trigonal O1 Zr2 (space group P$\bar{3}$m1) by GGA-PBEsol (remark: without LO-TO splitting) -> highest phonon wavenumber at q = 0 (without LO–TO splitting) 408 cm⁻¹
YCuSe2 (space group R-3m) by GGA-PBEsol (remark: without LO-TO splitting) -> highest phonon wavenumber at q = 0 (without LO–TO splitting) 327 cm⁻¹
monoclinic F1 Mn1 O1 (space group C2/m) by r2SCAN+U (remark: without LO-TO splitting) -> highest phonon wavenumber at q = 0 (without LO–TO splitting) 757 cm⁻¹
BiSb3STe5 (space group Pm), +2.4% uniaxial strain along [001], other dimensions held by SevenNet-0+D3(BJ) (machine-learned potential) (remark: without LO-TO splitting) -> highest phonon wavenumber at q = 0 (without LO–TO splitting) 170 cm⁻¹
orthorhombic O4 Se1 Si1 Sm2 (space group Pbcm) by r²SCAN (remark: without LO-TO splitting) -> highest phonon wavenumber at q = 0 (without LO–TO splitting) 967 cm⁻¹
orthorhombic B7 Mg1 (space group Imma) by r²SCAN (remark: without LO-TO splitting) -> highest phonon wavenumber at q = 0 (without LO–TO splitting) 1035 cm⁻¹
MgSn5 (space group P-62m) by HSE (remark: without LO-TO splitting) -> highest phonon wavenumber at q = 0 (without LO–TO splitting) 147 cm⁻¹
trigonal As3 B2 In4 P3 (space group P3m1) by GGA-PBEsol (remark: without LO-TO splitting) -> highest phonon wavenumber at q = 0 (without LO–TO splitting) 715 cm⁻¹
beta-GaS (space group P6$_3$/mmc), +3% strain applied along the [11$\bar{2}$0] axis by LDA (remark: without LO-TO splitting) -> highest phonon wavenumber at q = 0 (without LO–TO splitting) 368 cm⁻¹; vs experimental value: unstrained GaS (layered hexagonal, P63/mmc): highest zone-centre phonon = 359 cm⁻¹ (Raman spectroscopy)
rhombohedral Ag1 Cl3 Mg1 (space group R$\bar{3}$), biaxial ε$_∥$ = +3%, (0001) plane by r2SCAN+D3(BJ)-ATM (remark: without LO-TO splitting) -> highest phonon wavenumber at q = 0 (without LO–TO splitting) 283 cm⁻¹
trigonal Al3 Ni1 Ru2 (space group P$\bar{3}$m1), +4.5% biaxial strain parallel to (0001), zero out-of-plane strain by HSE (remark: without LO-TO splitting) -> highest phonon wavenumber at q = 0 (without LO–TO splitting) 342 cm⁻¹
tetragonal Ni2 Ta3 (space group I4/mmm) by EAM (force field) (remark: without LO-TO splitting) -> highest phonon wavenumber at q = 0 (without LO–TO splitting) 216 cm⁻¹
orthorhombic S1 Se2 Te1 Zn4 (space group Pmm2) by r²SCAN (remark: without LO-TO splitting) -> highest phonon wavenumber at q = 0 (without LO–TO splitting) 288 cm⁻¹
trigonal Cu5 In4 Pt1 (space group P3m1) by MACE-MPA-0 (machine-learned potential) (remark: without LO-TO splitting) -> highest phonon wavenumber at q = 0 (without LO–TO splitting) 229 cm⁻¹
CO2 (space group Pa-3), at 6 GPa by PET-OMAD-S+D3(BJ) (machine-learned potential) (remark: without LO-TO splitting) -> highest phonon wavenumber at q = 0 (without LO–TO splitting) 2400 cm⁻¹; vs experimental value: CO2 (alpha-CO2 (cubic), Pa-3): highest zone-centre phonon = 2344 cm⁻¹ (film, 65 K, infrared transmission spectroscopy)
orthorhombic C2 Hf1 Ta2 (space group Immm) by GGA-PBEsol (remark: without LO-TO splitting) -> highest phonon wavenumber at q = 0 (without LO–TO splitting) 661 cm⁻¹
PdCd (space group Pm-3m) by PET-MAD-S 1.6 (machine-learned potential) (remark: without LO-TO splitting) -> highest phonon wavenumber at q = 0 (without LO–TO splitting) 168 cm⁻¹
tetragonal Ba3 Cu2 O5 Sc2 Se2 (space group I4/mmm) by SevenNet-0 (machine-learned potential) (remark: without LO-TO splitting) -> highest phonon wavenumber at q = 0 (without LO–TO splitting) 650 cm⁻¹
WCo2Cu (space group I4/mmm), on the lattice of WRh2Cu by r²SCAN (remark: without LO-TO splitting) -> highest phonon wavenumber at q = 0 (without LO–TO splitting) 189 cm⁻¹
tetragonal Al2 Au1 Ba1 Zn1 (space group I4mm) by PET-MAD-S 1.6 (machine-learned potential) (remark: without LO-TO splitting) -> highest phonon wavenumber at q = 0 (without LO–TO splitting) 245 cm⁻¹
tetragonal C1 N2 Ti4 (space group I4/mmm) by GGA-PBEsol (remark: without LO-TO splitting) -> highest phonon wavenumber at q = 0 (without LO–TO splitting) 730 cm⁻¹
Ag2ZnSiTe4 (space group I-4) by GGA-PBEsol (remark: without LO-TO splitting) -> highest phonon wavenumber at q = 0 (without LO–TO splitting) 331 cm⁻¹
MgScBi (space group P4/nmm) by GGA-PBEsol (remark: without LO-TO splitting) -> highest phonon wavenumber at q = 0 (without LO–TO splitting) 249 cm⁻¹
Cu2MgCr4S8 (space group R-3m) by r²SCAN (remark: without LO-TO splitting) -> highest phonon wavenumber at q = 0 (without LO–TO splitting) 418 cm⁻¹